Computed values

Q: What does r2SCAN give for BaMn2As2 (space group I4/mmm)?
A: The isochoric molar heat capacity at 50 K is 46.0 J/(mol K), the isochoric molar heat capacity at 100 K is 87.5 J/(mol K), the isochoric molar heat capacity at 200 K is 112.5 J/(mol K), the isochoric molar heat capacity at 298 K is 119.0 J/(mol K), the isochoric molar heat capacity at 600 K is 123.5 J/(mol K) and the isochoric molar heat capacity at 1000 K is 124.0 J/(mol K).
Experiment gives it a heat capacity of 130 J/(mol K) (tetragonal ThCr2Si2-type, 300 K, PPMS calorimetry).

Q: What does PBEsol+DMFT give for Mg2RuSn (space group P63/mmc)?
A: The linear specific heat coefficient γ is 6.228 mJ/(mol K²).

Q: What does r2SCAN give for Co2Ni5Pd2 (space group C2/m, no. 12)?
A: The energy above the hull (EAH) is 62 meV/atom, the cohesive energy (E_coh) is 4.50 eV per atom, the density of states at the Fermi energy is 1.00 per eV per atom, the bare electronic specific heat coefficient γ is 21.24 mJ/(mol K²) and the density is 9.87 g/cm3.

Task: estimate the PBEsol+DMFT result for NaRhBr6 (space group R-3, no. 148).
Answer: linear specific heat coefficient γ 17.528 mJ/(mol K²)

Q: What does PBEsol+DMFT at 600 K with a fixed double counting give for Ca2Mn2C3 (space group C2/m, no. 12)?
A: The magnetic-ion share of the DMFT DOS at the gap edge where that share is smaller (0 if gapless or if a wide band sets the gap) is 0.00 % and the electronic heat capacity coefficient by DMFT is 13.3 mJ/(mol K²).

Task: estimate the r2SCAN result for Sc2TiAgN (space group P4/mmm, no. 123).
Answer: energy above the hull (EAH) 60 meV/atom, cohesive energy (E_coh) 5.02 eV per atom, density of states at the Fermi energy 0.41 per eV per atom, bare electronic specific heat coefficient γ 4.85 mJ/(mol K²) and density 5.32 g/cm3

Task: estimate the r2SCAN result for SrFe2OS2 (space group Pmmn, no. 59).
Answer: entropy of lattice vibrations at 50 K 15.6 J/(mol K), entropy of lattice vibrations at 100 K 52.8 J/(mol K), entropy of lattice vibrations at 200 K 120.6 J/(mol K), entropy of lattice vibrations at 298 K 171.0 J/(mol K), entropy of lattice vibrations at 600 K 268.8 J/(mol K) and entropy of lattice vibrations at 1000 K 343.8 J/(mol K)

Task: estimate the r2SCAN result for CePuN2 (space group R-3m, no. 166).
Answer: energy above the hull (EAH) 0.0 meV/atom, cohesive energy (E_coh) 5.85 eV per atom, density of states at the Fermi energy 0.43 per eV per atom, bare electronic specific heat coefficient γ 4.08 mJ/(mol K²), density 10.89 g/cm3 and E_form (SOC) -1.657 eV per atom

Task: estimate the PBEsol result for LaY3P4 (space group Pm-3m, no. 221).
Answer: αV/3 (300 K) 9.250 ×10⁻⁶ K⁻¹, heat-capacity-weighted average of the mode Grüneisen parameters at 300 K 1.449, constant-pressure heat capacity (Cp) at 300 K 186.08 J/(mol K) and third-law entropy at 298.15 K 233.36 J/(mol K)

Q: What does PBEsol+DMFT give for the (1 1 0) surface plane of L21 TiCo2Ge (film thickness 6.1 Å)?
A: The linear specific heat coefficient γ is 11.132 mJ/(mol K²).

Task: estimate the r2SCAN result for YZrNi2 (space group P21/m).
Answer: energy above the hull (EAH) 7 meV/atom, cohesive energy (E_coh) 5.19 eV per atom, density of states at the Fermi energy 0.68 per eV per atom, bare electronic specific heat coefficient γ 6.40 mJ/(mol K²) and density 6.78 g/cm3

Task: estimate the r2SCAN+rVV10 result for glassy Hf27.7Si8.3O48N16 (remark: a learned potential made the glass).
Answer: phonon contribution to the entropy at 300 K 2.26 k_B per atom and zero-point energy 76.4 meV/atom